{"compound": "W₃S₂Se₂Te₂", "space_group": "#156", "system": "1 GPa", "method": "rev-vdW-DF2", "reciprocal of the direction-averaged inverse hole effective mass [m_0]": 1.009}
{"compound": "Zr₂AuSb₃", "space_group": "#115", "method": "DFT (r2SCAN)", "reflectance at a wavelength of 450 nm [%]": 45, "reflectance at a wavelength of 550 nm [%]": 42, "reflectance at a wavelength of 633 nm [%]": 50, "reflectance at a wavelength of 650 nm [%]": 52}
{"compound": "6H-zinc sulfide", "system": "Fe-for-Zn substitution (FeZn), growth environment in which the defect forms most readily, lattice site 2b (1/3, 2/3, 0.83)", "method": "r2SCAN with HSE06 band edges", "remark": "further charges may be stable", "defect formation energy of the +1 charge state for E_F at the valence band edge [eV]": -0.85, "defect formation energy of the 0 charge state for E_F at the valence band edge [eV]": 0.26, "defect formation energy of the -1 charge state for E_F at the valence band edge [eV]": 3.11}
{"compound": "Zr₃Al₂O", "space_group": "#213", "method": "DFT (r2SCAN)", "remark": "without scattering by electrons; metallic, and in good metals electrons carry most of the heat; the lattice part leaves out scattering by electrons, so may be too high", "r2SCAN-BTE κ_l ∥ a at room temperature [W/(m K)]": 9.90, "lattice thermal cond. κ_latt ∥ b (T = 300 K, r2SCAN, Boltzmann eq.) [W/(m K)]": 9.90, "r2SCAN BTE lattice thermal conductivity along c at room temperature [W/(m K)]": 9.90, "isotope-pure κ_ph at room temperature, averaged over directions (BTE, r2SCAN) [W/(m K)]": 10.23, "largest principal value of the lattice thermal conductivity tensor at room temperature calculated with the r²SCAN functional [W/(m K)]": 9.90}
{"compound": "Pd₅GaSe", "space_group": "#123", "method": "DFT (r2SCAN)", "theoretical density [g/cc]": 10.20, "mean distance to the closest neighbouring atom [Å]": 2.616, "a-axis lattice constant [Å]": 3.985, "lattice parameter c [Å]": 6.975, "average nearest-neighbor distance at the 12-coordinate Ga site [Å]": 2.757}
{"compound": "CdSiAsP", "space_group": "#24", "method": "DFT (r2SCAN)", "elastic stiffness constant C44 [GPa]": 52.8, "elastic stiffness constant C55 [GPa]": 51.7, "elastic stiffness constant C66 [GPa]": 48.4}
{"compound": "Li₂CuCdCl₆", "space_group": "#15", "method": "r2SCAN+U", "average Li Bader charge [e]": 0.90, "average Cu Bader charge [e]": 1.06, "average Cd Bader charge [e]": 1.24, "average Cl Bader charge [e]": -0.68}
{"compound": "K4Li2AlGaP4", "space_group": "I222", "system": "+0.75% biaxial strain in the (001) plane", "method": "hybrid DFT (HSE06)", "calculated E_g (direct) [eV]": 2.604, "E(ε) − E(0) [meV per atom]": 0.462, "average in-plane stress (σ_xx + σ_yy)/2 (tensile > 0) [GPa]": 0.481}
{"compound": "Pt₅InSb", "space_group": "#123", "method": "DFT (r2SCAN)", "5d-projected local density of states at the Fermi level per eV per platinum atom": 0.17, "5s-projected local density of states at the Fermi level per eV per indium atom": 0.044, "5p-projected local density of states at the Fermi level per eV per indium atom": 0.14, "5s-projected local density of states at the Fermi level per eV per antimony atom": 0.011, "5p-projected local density of states at the Fermi level per eV per antimony atom": 0.13}
{"compound": "CoBe₅", "space_group": "#216", "method": "OFR2", "magnetic moment per atom [μ_B/atom]": 0.00}
{"compound": "BiNi2SbO6", "space_group": "R3", "method": "r2SCAN+U", "N_v at room temperature [cm^-3]": 5.1e+20, "VB1–VB2 splitting in the spin channel of the VBM [eV]": 0.51, "magnitude of the VBM offset between spin channels [eV]": 0.10}
{"compound": "cubic Y2O3", "space_group": "Ia-3", "system": "Sn on Y's site, site 8a at 0 0 0", "method": "DD-RSH-CAM", "zero-phonon line (ZPL) for hole capture at q = -2 [eV]": 6.34, "d_FC (hole capture, initial charge state -2) [eV]": 1.47, "mean phonon energy of the q → q + 1 hole-capture transition with q = -2 [meV]": 42, "S (Huang–Rhys, lower bound) for h⁺ capture at q = -2": 35.2, "classical activation barrier to radiationless hole capture at a centre of charge -2 [eV]": 4.03, "PL peak position for radiative hole capture by the -2 charge state [eV]": 4.87}
{"compound": "MnAu₁₄Zn", "space_group": "#38", "method": "DFT (r2SCAN)", "Mn-site μ_spin magnitude (incl. SOC) [μ_B]": 4.29}
{"compound": "MgHf₂", "space_group": "#139", "method": "DFT (r2SCAN)", "Mg-site V_zz [×10²¹ V/m²]": -1.75, "EFG asymmetry parameter η at the Mg site": 0.00, "modulus of the magnesium nuclear quadrupole coupling e²Qq/h [MHz]": 8.42, "highest ν_NQR(Mg) [MHz]": 2.53, "Hf-site V_zz [×10²¹ V/m²]": -2.40, "EFG asymmetry parameter η at the Hf site": 0.00}
{"compound": "Na2Hg2CaBi2", "space_group": "R-3m", "system": "+2% biaxial strain in the (0001) plane", "method": "hybrid DFT (HSE06)", "volume per atom [Å³/atom]": 31.1}
{"compound": "C7H7N5O2S", "space_group": "P-1", "system": "at 3 GPa", "method": "r2SCAN+D3(BJ)", "a-axis lattice constant [Å]": 6.478, "unit cell dimension b [Å]": 6.907, "lattice parameter c [Å]": 9.670, "theoretical density [g/cc]": 1.889, "mean distance to the closest neighbouring atom [Å]": 1.166, "shortest H–neighbor distance in the first coordination shell [Å]": 1.009, "observed": "C7H7N5O2S (P-1): a = 7.04, b = 7.171, c = 10.367 Å (single crystal, 296 K, single-crystal X-ray diffraction, on the paper's own axes)"}
{"compound": "VZn₃Ga₃", "space_group": "#166", "system": "Ni-for-Zn substitution (Ni_Zn), site fraction 1/12", "method": "DFT (r2SCAN)", "density of electronic states g(E) within roughly 0.4 eV on either side of the Fermi level [states/eV per atom]": 0.258}
{"compound": "half-Heusler YNiBi", "system": "2 GPa", "method": "hybrid DFT (HSE06)", "remark": "doubtful: the run may have ended in a false, metastable or unconverged electronic or spin state", "calculated E_g (direct) [eV]": 1.419}
{"compound": "ScMgIrSn", "space_group": "#216", "method": "DFT (r2SCAN)", "energy above the convex hull [meV per atom]": 102, "cohesive energy E_c [eV/atom]": 4.63, "theoretical density [g/cc]": 8.94, "formation enthalpy with spin-orbit coupling [eV/atom]": -0.589}
{"compound": "CaInSb", "space_group": "I4/mmm", "method": "r2SCAN+rVV10", "modulus of the indium nuclear quadrupole coupling e²Qq/h [MHz]": 89.2, "highest ν_NQR(In) [MHz]": 14.6, "Sb-site V_zz [×10²¹ V/m²]": 17.6, "EFG asymmetry parameter η at the Sb site": 0.00, "modulus of the antimony nuclear quadrupole coupling e²Qq/h [MHz]": 231, "highest ν_NQR(Sb) [MHz]": 69.3}
{"compound": "CdHe2TiF6", "space_group": "Fm-3m", "method": "DFT-PBEsol", "volume per atom [Å³/atom]": 13.7}
{"compound": "Y₂Ni₂B₂CN", "space_group": "#99", "method": "DFT (r2SCAN)", "interband contribution to ε_2 at 3 eV": 8.6, "interband contribution to ε_2 at 5 eV": 4.9}
{"compound": "SrNiRhGa₂", "space_group": "#129", "method": "DFT (LDA)", "E_form [eV/atom]": -0.56}
{"compound": "Ba2Ag3InSn4", "space_group": "P-4m2", "method": "DFT (r2SCAN)", "interband contribution to ε_2 at 3 eV": 13, "interband contribution to ε_2 at 5 eV": 5.3}
{"compound": "Ca₂PtAu", "space_group": "#38", "method": "DFT (r2SCAN)", "lightness in the CIE L*a*b* color space": 76, "redness (a*)": -3, "b*": 4, "chroma (C*_ab)": 5}
{"compound": "BaSr₂SnS₄", "space_group": "#74", "method": "r2SCAN+rVV10", "energy above the convex hull [meV per atom]": 86, "cohesive energy E_c [eV/atom]": 4.66, "theoretical density [g/cc]": 4.14, "formation enthalpy with spin-orbit coupling [eV/atom]": -1.921}
{"compound": "Ni₂RhCu", "space_group": "#47", "method": "DFT (r2SCAN)", "μ_Ni [μ_B]": 0.79, "μ_Rh [μ_B]": 0.83, "μ_Cu [μ_B]": 0.06}
{"compound": "Mg2Pd3Ti2O12", "space_group": "C2/m", "method": "r2SCAN+U", "B_0 [GPa]": 109}
{"compound": "BaTiP₂S₈", "space_group": "#147", "method": "hybrid DFT (HSE06)", "calculated min. direct gap [eV]": 1.69, "calculated E_g (with SOC) [eV]": 1.56}
{"compound": "beta-barium orthotitanate", "system": "interstitial Ti (Tiᵢ), in the growth limit that most favours this defect", "method": "r2SCAN with HSE06 band edges", "defect formation energy of the +2 charge state for E_F at the valence band edge [eV]": -5.55, "defect formation energy of the 0 charge state for E_F at the valence band edge [eV]": 3.43, "defect formation energy of the -1 charge state for E_F at the valence band edge [eV]": 8.39}
{"compound": "Ti₃Pd₄Sb₄", "space_group": "#121", "method": "DFT (r2SCAN)", "K/G": 2.91, "longitudinal elastic wave velocity (v_l) [km s⁻¹]": 4.75, "transverse elastic wave velocity v_t [km s⁻¹]": 2.31, "Debye sound velocity v_D [km s⁻¹]": 2.59, "Debye temperature θ_D [K]": 279, "minimum lattice thermal conductivity [W/(m K)]": 0.68}
{"compound": "Zn₂Sn₂Sb₃P", "space_group": "#5", "method": "HSE06 + spin-orbit coupling", "intrinsic electrical conductivity in the most conductive direction divided by the relaxation time at room temperature [×10¹⁸ per Ω m s]": 3.5e-05, "intrinsic electrical conductivity in the most conductive direction divided by the relaxation time at 600 K [×10¹⁸ per Ω m s]": 0.022, "intrinsic electrical conductivity in the most conductive direction divided by the relaxation time at 900 K [×10¹⁸ per Ω m s]": 0.25, "undoped conductivity-to-relaxation-time ratio in the second most conductive principal direction at room temperature [×10¹⁸ per Ω m s]": 2.2e-05, "undoped conductivity-to-relaxation-time ratio in the second most conductive principal direction at 600 K [×10¹⁸ per Ω m s]": 0.015, "undoped conductivity-to-relaxation-time ratio in the second most conductive principal direction at 900 K [×10¹⁸ per Ω m s]": 0.18}